Q: What does rMS-RPBEl give for Al5SiS4 [I4/m] (remark: doubtful: it includes the strain energy of another functional's geometry)?
A: The formation energy from the elements is -0.37 eV per atom.

Q: What does r2SCAN give for Ca3Sn2S7 (calcium tin sulfide) [No. 55]?
A: The calculated minimum direct band gap is 1.06 eV and the calculated band gap in the presence of spin-orbit coupling is 0.98 eV.

Task: estimate the PBEsol result for Au2GaAsSe4 [No. 82] (keeping the Ag2GaAsSe4 lattice).
Answer: strong-absorption edge at α = 10 × 10⁴ cm⁻¹ 1.004 eV, reflectance R at λ = 589 nm 41.51 %, 589 nm refractive index 2.801, extinction coefficient κ (λ = 589 nm) 2.170, 193 nm refractive index 1.802 and extinction coefficient κ (λ = 193 nm) 2.033

Q: What does r2SCAN with HSE06 band edges give for the O vacancy in CaFe2O4-type CaCo2O4 (Wyckoff position 4c at (0.08, 0.25, 0.57))?
A: The emission linewidth at 300 K for electron capture by the +1 charge state is 0.30 eV.

Task: estimate the Boltzmann equation in the hybrid HSE06 result for CaZrN2 [R-3m].
Answer: coherence fraction κC/κL at 300 K (HSE06, BTE) 1.95 %, ratio of maximum to minimum directional lattice thermal conductivity at 300 K from the Boltzmann transport equation with HSE06 1.71, lowest directional lattice thermal conductivity at 300 K from the Boltzmann transport equation with HSE06 8.91 W/mK, mean ratio of phonon linewidth to phonon frequency at 300 K from the Boltzmann equation with HSE06 force constants 2.19 % and directionally averaged HSE06 κL at 300 K 13.2 W/mK

Q: What does r2SCAN + spin-orbit coupling give for holes in Be2PN3 [Cmc21]?
A: The (S²σ/τ)_max at T = 300 K is 9.1 ×10¹⁰ W/(m K² s), the (S²σ/τ)_max at T = 600 K is 35 ×10¹⁰ W/(m K² s) and the (S²σ/τ)_max at T = 900 K is 58 ×10¹⁰ W/(m K² s).

Q: What does r2SCAN+rVV10 give for zinc tin phosphide (110) on copper gallium diselenide (110)?
A: The interface separation work (W_sep) is 1.56 J/m^2, the minimum distance across the interface is 2.21 Å and the interface dipole Δ is -0.02 eV.

Task: estimate the PBEsol result for InAlO3 (indium aluminum oxide) [No. 161] (-2% (10-10) biaxial strain).
Answer: atomic volume 9.9 Å3/atom

Q: What does r2SCAN give for La4Ni2Ru intermetallic [No. 122]?
A: The single-crystal elastic constant C11 is 80.4 GPa, the single-crystal elastic constant C12 is 37.0 GPa, the single-crystal elastic constant C13 is 37.1 GPa, the single-crystal elastic constant C33 is 77.1 GPa, the single-crystal elastic constant C44 is 6.5 GPa and the single-crystal elastic constant C66 is 7.1 GPa.

Q: What does r2SCAN+rVV10 shifted to the HSE06 gap give for Rh2SeSCl2 [No. 8]?
A: The calculated energy difference ΔE (absorption onset minus band gap) is 0.26 eV, the direct-transition absorption onset at α = 10 × 10⁴ cm⁻¹ is 2.67 eV, the direct absorption coefficient at 589 nm is 0.37 per μm and the theoretical maximum power conversion efficiency of a 0.5 μm thick solar cell from direct absorption is 17.0 %.

Task: estimate the r2SCAN result for LiZnInF6 (lithium zinc indium fluoride) [No. 102].
Answer: density-of-states mass of conduction electrons 0.55 mₑ, NC (300 K) 1e+19 cm⁻³, CB1–CB2 separation 1.42 eV, hole eff. mass 3.6 mₑ, mh* (DOS) 22 mₑ and NV (300 K) 2.6e+21 cm⁻³

Q: What does MACE-MPA-0 (machine-learned potential) give for HfGaAl2 [Fmmm]?
A: The atomic volume is 16.9 Å3/atom.

Task: estimate the optB88-vdW result for a Bi-for-Mo substitution (site 2 of 3) in TiMo3S2Se6 [No. 156] (1/12 substitution).
Answer: near-Fermi-level density of states (DOS, window half-width ≈ 0.4 eV) 0.306 states/eV per atom

Task: estimate the PBEsol result for Al6C3N2 [No. 166].
Answer: atomic volume 11.2 Å3/atom
In the lab, it shows a volume of 11.08 Å³/atom (diffraction).

Task: estimate the r2SCAN result for Rb2Ce(BO3)2 [No. 166].
Answer: energy spacing of the two uppermost valence bands 0.39 eV

Task: estimate the mBEEF result for CoAgSn4 [P4/mmm].
Answer: formation energy from the elements -0.03 eV per atom